DFT results

Task: estimate the r2SCAN result for barium hydrogen sulfide [Pnma, no. 62].
Answer: electron effective mass 0.97 electron masses

Q: What does r²SCAN+SOC give for CaYCu2Ga4 [Amm2, no. 38] (remark: doubtful: it includes the strain energy of another functional's geometry)?
A: The formation energy is -0.50 eV per atom.

Task: estimate the r²SCAN+rVV10 result for C10H8N4I4 [P-1, no. 2].
Answer: energy above hull 314 meV/atom, cohesive energy 4.57 eV/atom, density 2.98 g/cm³ and formation energy with spin-orbit coupling 0.078 eV/atom

Task: estimate the derived from AMSET without the carriers' screening of phonons (r²SCAN's bands fitted to HSE06's, with spin-orbit coupling), and from the phonons' Boltzmann equation (r²SCAN+rVV10) result for CdTe2 [Pbca, no. 61] (temperature: 600, bands: hse06, carriers: holes, doping: 19).
Answer: peak figure of merit with holes at 600 K for the lattice scaled from 300 K 1.62

Task: estimate the r²SCAN+rVV10 result for C10H13NO4 [P-1, no. 2].
Answer: electron mass (at 13° from the normal to the bc plane) 0.90 m_e, electron mass (at 18° from b) 4.8 m_e and electron mass (at 16° from the normal to the ab plane) 8.5 m_e

Task: estimate the r2SCAN result for the (001) surface of Ti6In2N [I4/mmm] (ending in Ti over 2 In).
Answer: work function 3.80 eV

Task: estimate the HSE06 result for Lu2ZnTiO6 [R-3, no. 148] (on the lattice of La2ZnTiO6).
Answer: theoretical smallest direct gap 4.906 eV

Task: estimate the r2SCAN result for NiGe [P63/mmc].
Answer: field gradient Vzz (Ni) -2.58 ×10²¹ V/m², field gradient's asymmetry (Ni) 0.00, quadrupole coupling size (Ni) 10.1 MHz, highest NQR line (Ni) 5.06 MHz, field gradient Vzz (Ge) 5.13 ×10²¹ V/m² and field gradient's asymmetry (Ge) 0.00

Task: estimate the r2SCAN result for ScMg2Pt9 [P4/mmm].
Answer: unscreened plasma energy of free electrons 5.38 eV, least unscreened plasma energy over polarisations 4.63 eV, lowest plasmon 20.93 eV, sunlight absorbed by an opaque piece 35 %, daylight through a 10 nm film 14 % and width of hyperbolic range 0.00 eV

Task: estimate the r2SCAN result for the (111) face of nickel chromate [Cmcm, no. 63].
Answer: surface energy 0.79 J/m²

Task: estimate the M06-SX result for K2FeGeTe4 [I-42m, no. 121] (-0.5% uniaxial strain along [001]).
Answer: theoretical band gap 1.09 eV

Q: What does r2SCAN give for Ca3LaSn2 [Pmc21, no. 26]?
A: The magnetic moment is 0.16 μB per atom.

Task: estimate the MACE-MPA-0 (machine-learned potential) result for Y8FeSb3Te4 [R-3m, no. 166].
Answer: bulk modulus 55 GPa

Task: estimate the r2SCAN result for SrFe4Ge6 [I-42m, no. 121].
Answer: nearest neighbours (Fe–Ge) 2.34 Å and nearest neighbours (Sr–Ge) 3.15 Å

Q: What does HSE06 give for YbIr2Si2 [I4/mmm]?
A: The theoretical band gap is 0.00 eV.

Q: What does r2SCAN give for Cr2CoGa [P4/mmm, no. 123]?
A: The magnetic moment is 0.00 μB per atom.

Q: What does r2SCAN give for Pt2Cu3Au3 [Immm, no. 71]?
A: The elastic constant (C11) is 196 GPa, the elastic constant (C12) is 167 GPa, the elastic constant (C13) is 166 GPa, the elastic constant (C22) is 235 GPa, the elastic constant (C23) is 151 GPa and the elastic constant (C33) is 216 GPa.

Task: estimate the r2SCAN result for SrLaB12 [Fm-3m, no. 225].
Answer: unscreened plasma energy of free electrons 4.03 eV, lowest plasmon 1.47 eV, width of clear window above plasmon 0.57 eV, sunlight absorbed by an opaque piece 60 %, daylight through a 10 nm film 66 % and mean interband ε2 from 800 to 2500 nm 5.9

Task: estimate the r2SCAN result for Hf2Co5B4 [Fmmm, no. 69].
Answer: theoretical band gap with spin-orbit coupling 0.00 eV

Task: estimate the r2SCAN result for HfZn2Sn [P4/mmm, no. 123].
Answer: phonon energy below which half of the resistivity at 77 K lies 12 meV

Q: What does r2SCAN give for Heusler ScNi2Sn [Fm-3m]?
A: The superconducting gap is 0.13 meV, the gap spread is 69 %, the London penetration depth is 61 nm, the coherence length is 440 nm, the Sommerfeld coefficient with phonon enhancement is 7.6 mJ/(K² mol of formula units) and the states of both spins at Fermi level is 0.54 per eV per atom.

Task: estimate the r²SCAN+SOC result for SrCu2 [I41/amd, no. 141].
Answer: density of states within about 0.2 eV of the Fermi level 0.408 states/eV per atom

Task: estimate the HSE06 result for the (001) surface of CuInSnSe4 [I-4] (ending in 2 Se over CuIn, from the bulk band edges).
Answer: surface electron affinity 4.66 eV

Task: estimate the r²SCAN+D3(BJ) result for chloranil (C6Cl4O2) (at 4.5 GPa).
Answer: volume 13.8 Å³ per atom
When C6Cl4O2 (P21/c) at ambient pressure is measured, the volume is 16.71 Å³/atom (123 K, diffraction).

Q: What does HSE06 give for sodium lanthanum oxide [I41/amd, no. 141]?
A: The theoretical band gap is 4.74 eV.

Q: What does r2SCAN give for Hf6Sn2B [P-62m, no. 189]?
A: The states at the Fermi level per eV per atom of its element (Hf 5d) is 0.55, the states at the Fermi level per eV per atom of its element (B 2p) is 0.056, the states at the Fermi level per eV per atom of its element (Sn 5s) is 0.005 and the states at the Fermi level per eV per atom of its element (Sn 5p) is 0.11.

Q: What does HSE06 give for MnFeNi4Cu2N2 [I4/mmm] (remark: not the ground state)?
A: The magnetic moment is 0.92 μB per atom.

Task: estimate the r2SCAN result for the (10-10) face of Sc3AgAl3Ge2 [P-62m, no. 189] (5.8 Å film).
Answer: surface energy 1.22 J/m²

Task: estimate the r2SCAN result for Y2Ru2Sn [C2/c].
Answer: bulk modulus 107 GPa

Q: What does r2SCAN give for cubic perovskite ScRh3B?
A: The plasma energy is 3.7 eV, the root mean square Fermi speed is 0.33 ×10⁶ m/s, the coupling weighted logarithmic mean phonon energy is 17 meV, the coupling weighted root mean square phonon energy is 24 meV, the lambda times mean square phonon energy is 190 meV² and the phonon energy below which half of lambda lies is 16 meV.

Task: estimate the r2SCAN result for La3Cu2Ge3 [Cmcm, no. 63].
Answer: nearest neighbours (Cu–Ge) 2.47 Å and nearest neighbours (La–Ge) 3.05 Å

Task: estimate the r2SCAN result for calcium indate [Pnma, no. 62].
Answer: electronic permittivity by r2SCAN 4.17